DFT results

[DFT-r2SCAN] Fe6CoSi (space group R-3m) (remark: 46% if the elements aren't told apart): area fraction of the dominant facet family in the Wulff shape = 24 %
[DFT-r2SCAN] Ra2PrBiO6 (space group R-3): electron density-of-states effective mass = 0.90 m_e, effective conduction band density of states (300 K) = 2.1e+19 per cm³, energy separation between the two lowest conduction bands = 3.58 eV, hole effective mass = 3.9 m_e, effective hole mass for density of states calculations = 13 m_e, N_v at room temperature = 1.1e+21 per cm³
[DFT-r2SCAN] Ir₆Zn₅Ge (space group Cmmm, no. 65): ε_2 at 0.5 eV excluding the intraband (Drude) term = 41, ε_2 at 0.75 eV excluding the intraband (Drude) term = 20, ε_2 at 1 eV excluding the intraband (Drude) term = 11, ε_2 at 1.25 eV excluding the intraband (Drude) term = 7.3, ε_2 at 1.5 eV excluding the intraband (Drude) term = 6.3, ε_2 at 2 eV excluding the intraband (Drude) term = 11
[DFT-HSE06] K4CrNp3S8 (space group R-3m): calculated E_gap = 0.56 eV
[mBJ] Ca₄PdSe₆ (space group R3̄c, no. 167): calculated direct band gap = 0.474 eV
[DFT-r2SCAN] Pd2Cu3Au (space group Cmmm): DOS at E_F with SOC = 0.25 per eV per atom
[DFT-r2SCAN] PtRhO₄ (space group I4₁md, no. 109): DOS at E_F with SOC = 0.37 per eV per atom, E_coh (SOC) = 4.43 eV atom⁻¹
[DFT-r2SCAN] Zr₆MoTe₂ (space group P6̄2m, no. 189): lightness (L*) = 78, CIELAB red-green coordinate a* = 2, CIELAB b* = 2, CIELAB chroma C* = 3
[r2SCAN+rVV10] indium monoselenide (InSe) (space group C2/m, no. 12): G = 10.1 GPa, elastic modulus (E) = 26.7 GPa, Poisson coefficient = 0.33, mass density = 5.41 g/cm3, bulk modulus of elasticity = 21.9 GPa, A_U = 14; vs lab value: bulk modulus 44 GPa (equation-of-state fit); InSe (phase not stated): density 5.55 g/cm³
[DFT-r2SCAN] Sc₂HfPt₂ (space group P4/mbm, no. 127): calculated band gap with SOC = 0.00 eV
[r2SCAN+rVV10 shifted to the HSE06 gap] HgUI₆ (space group P1̄, no. 2): long-wavelength index of refraction = 2.21, ε_∞ = 4.89, refractive index at 589 nm = 2.38, double refraction at long wavelengths = 0.256, birefringence Δn at 589 nm = 0.340, direct optical absorption onset E_onset at 1 μm⁻¹ = 2.31 eV
[DFT-r2SCAN] Ta3GaN (space group Cmcm): DOS at E_F with SOC = 0.38 per eV per atom
[r2SCAN+U] Pb₂CoTeO₆ (space group P1̄, no. 2): G = 35.7 GPa, elastic modulus (E) = 98.6 GPa, Poisson coefficient = 0.38, mass density = 8.95 g/cm3, bulk modulus of elasticity = 138 GPa, A_U = 2.7; vs lab value: Pb2CoTeO6 (cubic, Fm-3m): density 8.994 g/cm³ (single crystal, X-ray density from cell)
[r2SCAN with HSE06 band edges] silver fluorosulfate (AgSO₃F) (space group P2₁, no. 4), F vacancy, 2a site (0.24, 0.76, 0.62), most favorable growth conditions for the defect: charge-state +1 formation energy (E_F at the VB maximum) = -0.27 eV, charge-state 0 formation energy (E_F at the VB maximum) = 0.89 eV, charge-state -1 formation energy (E_F at the VB maximum) = 2.92 eV
[DFT-r2SCAN] K3CrH7 (space group Fmm2): net magnetic moment μ = 0.00 μB/atom
[DFT-HSE06] Zn2Si2SbAs3 (space group C2), O on Sb's site: (-/+) thermodynamic transition level above the valence band edge = 0.98 eV, (-/+) thermodynamic transition level below the conduction band edge = 0.40 eV
[DFT-HSE06] Sr₃AlAs₃ (space group Cmce, no. 64), Sr self-interstitial (remark: further charges may be stable): (+/2+) thermodynamic transition level above the valence band edge = 1.46 eV, (+/2+) thermodynamic transition level below the conduction band edge = 0.12 eV, (0/+) thermodynamic transition level above the valence band edge = 1.55 eV, (0/+) thermodynamic transition level below the conduction band edge = 0.03 eV
[GW (G₀W₀@r2SCAN)] CaMn₂As₂ (space group P3̄m1, no. 164): calculated E_gap = 0.92 eV
[HSE06 with spin–orbit coupling] Ca₄MgS₅ (space group Immm, no. 71), hole carriers: maximum PF/τ at room temperature = 8.2 ×10¹⁰ W/(m K² s), maximum PF/τ at 600 K = 23 ×10¹⁰ W/(m K² s), maximum PF/τ at 900 K = 38 ×10¹⁰ W/(m K² s)
[DFT-r2SCAN] Na₂Bi(CO₃)(PO₄) (space group P2₁/m, no. 11): formation energy = -1.99 eV atom⁻¹
[DFT-r2SCAN] Mg₃RhIr₂Sn₃ (space group P6̄2m, no. 189): Rh 4d partial density of states at the Fermi level per eV per Rh atom = 0.46, Ir 5d partial density of states at the Fermi level per eV per Ir atom = 0.60, Sn 5s partial density of states at the Fermi level per eV per Sn atom = 0.073, Sn 5p partial density of states at the Fermi level per eV per Sn atom = 0.44
[HSE06 with spin–orbit coupling] I-Cu2WS4 (space group I-42m), holes: largest ratio of power factor to scattering time at room temperature with a thermopower of at least 100 μV/K in magnitude = 14 ×10¹⁰ W/(m K² s)
[DFT-r2SCAN] ZrTa₂Fe₃ (space group P4/mmm, no. 123), spin-unpolarized: cell volume per atom = 14.7 Å³ per atom
[DD-r2SCANH] C4H10Se (space group P1), +1% biaxial strain in the (010) plane: calculated direct band gap = 6.618 eV